Simulation summary

Sn₄Ir₂Mn (space group R3̄m), cell parameters taken from MnIr₂Al₄ | GGA-PBEsol | N(E) within ~0.2 eV of EF: 0.258 states/eV per atom | Hill shear modulus: 90.09 GPa | Young's modulus E in the Hill approximation: 251.6 GPa | C11: 526.4 GPa | C12: 342.9 GPa | C13: 338.5 GPa
AlNi₆Ti (space group Pmm2) | r²SCAN | N(E) within ~0.2 eV of EF: 0.783 states/eV per atom
VRu2Si (space group P4/mmm) | HSE | N(E) within ~0.2 eV of EF: 0.550 states/eV per atom | mean carrier speed at the Fermi energy: 4.378 10⁵ m/s
SnSiC (space group P3̄m1), under uniaxial strain of +1.5% in the [11̄00] direction | GGA-PBEsol | N(E) within ~0.2 eV of EF: 0.137 states/eV per atom | E_strained − E_unstrained: 2.039 meV/atom | uniaxial stress σ (positive in tension): 2.480 GPa
MoNbS₄, freestanding sheet | HSE | N(E) within ~0.2 eV of EF: 0.301 states/eV per atom
Pd6CoAl2 (space group Fmmm) | OFR2 | N(E) within ~0.2 eV of EF: 0.413 states/eV per atom | electron spin polarization in an energy window around EF: -23.08 % | maximum local spin moment: 1.996 μ_B
PtFe₃ (space group Pm3̄n), parallel spins | LDA | N(E) within ~0.2 eV of EF: 1.094 states/eV per atom | electron spin polarization in an energy window around EF: -39.80 % | maximum local spin moment: 2.591 μ_B; vs experiment: PtFe3 (ordered fcc, Pm-3m): ordered moment = 2.7 μB (for Fe)
AuRu₂Sc₃ (space group P4/mmm) | GGA-PBEsol | N(E) within ~0.2 eV of EF: 0.417 states/eV per atom | Hill shear modulus: 61.76 GPa | Young's modulus E in the Hill approximation: 162.1 GPa | C11: 250.6 GPa | C12: 92.36 GPa | C13: 97.61 GPa
Si₅C₂Ge₃ (space group R3m), external pressure of 2 GPa | r²SCAN+SOC | N(E) within ~0.2 eV of EF: 0.114 states/eV per atom
AuCuIn (space group I4mm), (100) surface, 8.5 Å film | MS-B86bl (remark: doubtful) | N(E) within ~0.2 eV of EF: 0.375 states/eV per atom
NiPt (space group Pmmn), under uniaxial strain of +2% in the [001] direction | r²SCAN | N(E) within ~0.2 eV of EF: 1.149 states/eV per atom | mean carrier speed at the Fermi energy: 3.170 10⁵ m/s | electron spin polarization in an energy window around EF: -74.11 % | maximum local spin moment: 0.931 μ_B | E_strained − E_unstrained: 2.394 meV/atom | uniaxial stress σ (positive in tension): 2.792 GPa; vs experiment: unstrained Ni0.5Pt0.5 (alloy, Fm-3m): ordered moment = 0.28 μB (for Ni, magnetic diffuse neutron scattering)
HgRb₂F₆ (space group Fm3̄m) | AM05 (remark: doubtful: a missing or small moment may come from starting with too little spin, or none) | N(E) within ~0.2 eV of EF: 1.051 states/eV per atom
Ti₂YAs₃ (space group I4/mmm), cell parameters taken from YSc₂As₃ | MS-B86bl | N(E) within ~0.2 eV of EF: 0.913 states/eV per atom
ZrWS₂Se₂ (space group P3m1), cell parameters taken from WVS₂Se₂ | LDA | N(E) within ~0.2 eV of EF: 0.349 states/eV per atom
ZrRuMnAl (space group F-43m), +1.6% uniaxial strain along [001] | LDA | N(E) within ~0.2 eV of EF: 1.086 states/eV per atom | mean carrier speed at the Fermi energy: 1.858 10⁵ m/s | electron spin polarization in an energy window around EF: -83.54 % | maximum local spin moment: 1.716 μ_B | E_strained − E_unstrained: 2.097 meV/atom | uniaxial stress σ (positive in tension): 2.950 GPa
PtCo₂ (space group P3̄m1) | WC | N(E) within ~0.2 eV of EF: 0.848 states/eV per atom | mean carrier speed at the Fermi energy: 4.018 10⁵ m/s | electron spin polarization in an energy window around EF: -58.33 % | maximum local spin moment: 1.791 μ_B | orbital magnetic moment of the most magnetic element: 0.101 μ_B
SnZnHfSc (space group P4mm) | rev-vdW-DF2 | N(E) within ~0.2 eV of EF: 1.035 states/eV per atom | mean carrier speed at the Fermi energy: 2.483 10⁵ m/s
CoFe₃Ta₂, (101̄0)-oriented film, around 12 Å in thickness, indices relative to the ordered structure's axes | LDA | N(E) within ~0.2 eV of EF: 1.352 states/eV per atom | electron spin polarization in an energy window around EF: -2.23 % | maximum local spin moment: 1.896 μ_B
Ni₂Ru₃Y (space group P6/mmm), cell parameters taken from YFe₃Ni₂ | r²SCAN | N(E) within ~0.2 eV of EF: 0.800 states/eV per atom | maximum local spin moment: 0.001 μ_B
AlNiY (space group P6̄2m) | OFR2 | N(E) within ~0.2 eV of EF: 0.790 states/eV per atom
3R-TaS₂, +2% (0001) biaxial strain | HSE06+D3(BJ) | N(E) within ~0.2 eV of EF: 0.622 states/eV per atom | mean carrier speed at the Fermi energy: 3.293 10⁵ m/s | E_strained − E_unstrained: 13.27 meV/atom | average in-plane stress (tensile positive): 5.669 GPa
Pd₃CuIr₄ (space group Fmm2) | r²SCAN | N(E) within ~0.2 eV of EF: 1.167 states/eV per atom
In₅ReCe (space group P4/mmm) | LDA | N(E) within ~0.2 eV of EF: 1.134 states/eV per atom | electron spin polarization in an energy window around EF: 13.41 % | maximum local spin moment: 0.165 μ_B
Ge₂Si₅C (space group Cm) | SOGGA | N(E) within ~0.2 eV of EF: 0.078 states/eV per atom
TiNb2Ru3 (space group P4/mmm), (110) surface, 8.6 Å film | r²SCAN | N(E) within ~0.2 eV of EF: 0.742 states/eV per atom
ReVSe₄ (space group Cm), external pressure of 4 GPa | rVV10 | N(E) within ~0.2 eV of EF: 0.394 states/eV per atom
InSb₂ (space group P3̄m1) | MS2 | N(E) within ~0.2 eV of EF: 0.537 states/eV per atom | mean carrier speed at the Fermi energy: 10.12 10⁵ m/s
B20 NiSi (space group P2₁3), -1% (001) biaxial strain | GGA-PBEsol | N(E) within ~0.2 eV of EF: 0.327 states/eV per atom | E_strained − E_unstrained: 1.422 meV/atom | average in-plane stress (tensile positive): -1.678 GPa
Mo₃W₄Ta₄(110) slab (space group C2/m), slab thickness = 8.9 Å | MGGAC | N(E) within ~0.2 eV of EF: 0.718 states/eV per atom
Zr₄GeSi (space group I422) | LDA | N(E) within ~0.2 eV of EF: 0.517 states/eV per atom
NpAsS (space group P4/nmm), +1.5% biaxial strain in the (001) plane, other dimensions held | GGA-PBEsol | N(E) within ~0.2 eV of EF: 1.847 states/eV per atom | electron spin polarization in an energy window around EF: 86.28 % | maximum local spin moment: 3.574 μ_B | E_strained − E_unstrained: 7.546 meV/atom | average in-plane stress (tensile positive): 4.094 GPa
body-centered cubic Au | SCAN+rVV10 | N(E) within ~0.2 eV of EF: 0.266 states/eV per atom | mean carrier speed at the Fermi energy: 14.74 10⁵ m/s